Within r2SCAN, cubic FeRuVZn (No. 216) is found to have a mean V Bader volume of 9.8 Å³, a mean Fe Bader volume of 12.4 Å³, a mean Ru Bader volume of 17.6 Å³ and a mean Zn Bader volume of 11.4 Å³.
Within PBEsol, RuIn3 (P42/mnm) (+1.2% shear strain between [001] and [110]) is found to have a strain energy of 0.668 meV atom⁻¹ and a shear stress component of 0.809 GPa.
Within HSE06, the tetragonal Ba8O24Ti7Zr (110) surface (No. 107) (half a plane of O termination above Ba4Ti4O4, from the bulk band edges) is found to have a surface electron affinity χ of 2.61 eV.
Within r2SCAN, the (110) surface of Ni2TaGa (Fm-3m) (ending in Ni2TaGa over Ni2TaGa) is found to have a vertical relaxation of surface nickel (negative towards the centre of the slab) of -0.13 angstrom, a vertical relaxation of surface tantalum (negative towards the centre of the slab) of 0.03 angstrom and a vertical relaxation of surface gallium (negative towards the centre of the slab) of 0.01 angstrom.
BaSbF7 (P-1) was studied in r2SCAN, where its vibrational Helmholtz free energy at 50 K equals 50 meV atom⁻¹, its vibrational Helmholtz free energy at 100 K equals 47 meV atom⁻¹, its vibrational Helmholtz free energy at 200 K equals 31 meV atom⁻¹, its vibrational Helmholtz free energy at 298 K equals 7 meV atom⁻¹, its vibrational Helmholtz free energy at 600 K equals -107 meV atom⁻¹ and its vibrational Helmholtz free energy at 1000 K equals -315 meV atom⁻¹.
A fluorine vacancy (V(F)) in monoclinic FO4PZr (No. 15) was studied in DD-RSH-CAM (remark: further charges may be stable), where its (+1/0) defect level above the top of the valence band equals 6.14 eV, its (+1/0) defect level below the bottom of the conduction band equals 2.54 eV, its (0/-1) defect level above the top of the valence band equals 6.68 eV and its (0/-1) defect level below the bottom of the conduction band equals 2.00 eV.
Within r2SCAN, tetragonal BFe3Si4 (No. 140) is found to have a resistivity × mean free path (ρλ) of 29.6 10⁻¹⁶ Ω m², a resistivity–mean free path product along the most favorable axis of 23.7 10⁻¹⁶ Ω m², a highest ρλ among the transport axes of 59.6 10⁻¹⁶ Ω m² and a transport spin polarization (negative if minority spins dominate) of -67 %.
N-type conduction in monoclinic N6Zn (No. 5) was studied in r²SCAN + SOC, where its S (300 K, doping 1e+18 cm⁻³) equals -621 μV K⁻¹, its S (300 K, doping 1e+19 cm⁻³) equals -424 μV K⁻¹, its S (300 K, doping 1e+20 cm⁻³) equals -231 μV K⁻¹ and its S (300 K, doping 1e+21 cm⁻³) equals -58 μV K⁻¹.
Within r²SCAN + SOC, holes in the valence band of tetragonal Al2CS (No. 115) (remark: The undoped crystal's own electrons and holes change the coefficient by 10 μV/K or more up to 10¹⁸ per cm³ at 900 K, and the second set's often at heavier doping and lower temperature too. Those values hang on the gap, and on giving electrons and holes the same relaxation time. r2SCAN usually makes a gap too narrow. HSE06 gives these bands a gap of 1.18 eV) is found to have a largest ratio of power factor to scattering time at 300 K of 26 ×10¹⁰ W/(m K² s), a largest ratio of power factor to scattering time at 600 K of 86 ×10¹⁰ W/(m K² s) and a largest ratio of power factor to scattering time at 900 K of 140 ×10¹⁰ W/(m K² s).
Within r2SCAN, tetragonal PW (No. 109) is found to have a volume of 14.4 A^3/atom. Experimentally, PW (Pnma) has a volume of 14.39 Å³/atom (diffraction).
BaSr2Te3 (P-3m1) was studied in r²SCAN+rVV10, where its average second-order on-site IFC of Ba atoms equals 65 N/m, its average second-order on-site IFC of Sr atoms equals 61 N/m and its average second-order on-site IFC of Te atoms equals 62 N/m.
Within r²SCAN and r²SCAN+rVV10, Cs4Bi2CdCl12 (R-3m) is found to have an ε(0) of 8.5.